DFT results

## Mn5Si3-type Si₃Zr₅ (P6₃/mcm), (10-11) slab, outermost layer half a layer of Zr, subsurface Si
r²SCAN results
surface energy γ: 2.07 J/m²

## BaYAuTe3 (Cmcm)
r2SCAN+rVV10 shifted to the HSE06 gap results
calculated onset energy in excess of the band gap Eg: 0.69 eV
photon energy at which the direct absorption coefficient reaches 10 μm⁻¹: 2.70 eV
direct-transition absorption coefficient α(589 nm): 3.4 per μm
ideal solar cell efficiency for a 0.5 μm thick absorber with direct absorption only: 18.4 %

## rock-salt BaO (Fm-3m), Na on Ba's site
r2SCAN with HSE06 band edges results
charge-state transition level (-1/0) referenced to the VBM: 0.37 eV
charge-state transition level (-1/0) under the CBM: 2.95 eV

## γ-MgH2 (Pbcn)
GGA-PBEsol results
a-axis lattice constant: 4.468 Å
lattice parameter b: 5.386 Å
cell length c: 4.889 Å
ρ_calc: 1.486 g/cm³
mean nearest-neighbour distance: 1.902 Å
experiment: a = 4.521, b = 5.438, c = 4.934 Å (295 K, powder diffraction, on the paper's own axes); MgH2 (P42/mnm): density = 1.45 g/cm³

## AuPd₃Sr₄ (Pmm2)
r²SCAN results
elastic stiffness constant C44: 27.0 GPa
elastic stiffness constant C55: 19.9 GPa
elastic stiffness constant C66: 26.3 GPa

## BLaO₅Si (P3₁), Be replacing B
r2SCAN with HSE06 band edges results
charge-state transition level (-1/0) referenced to the VBM: 1.62 eV
charge-state transition level (-1/0) under the CBM: 5.55 eV

## ZnTe (F-43m), Sb on Te's site
r2SCAN+rVV10 with HSE06 band edges results
remark: further charges may be stable
no. of unpaired e⁻ (charge 0): 1
no. of unpaired e⁻ (charge -1): 0.00

## NiPt₆Rh₅ (Immm)
r²SCAN results
main component Vzz of the EFG tensor at Ni: 1.49 ×10²¹ V/m²
magnitude of e²qQ/h at the Ni site: 5.85 MHz
Ni NQR frequency ν_NQR (highest line): 3.00 MHz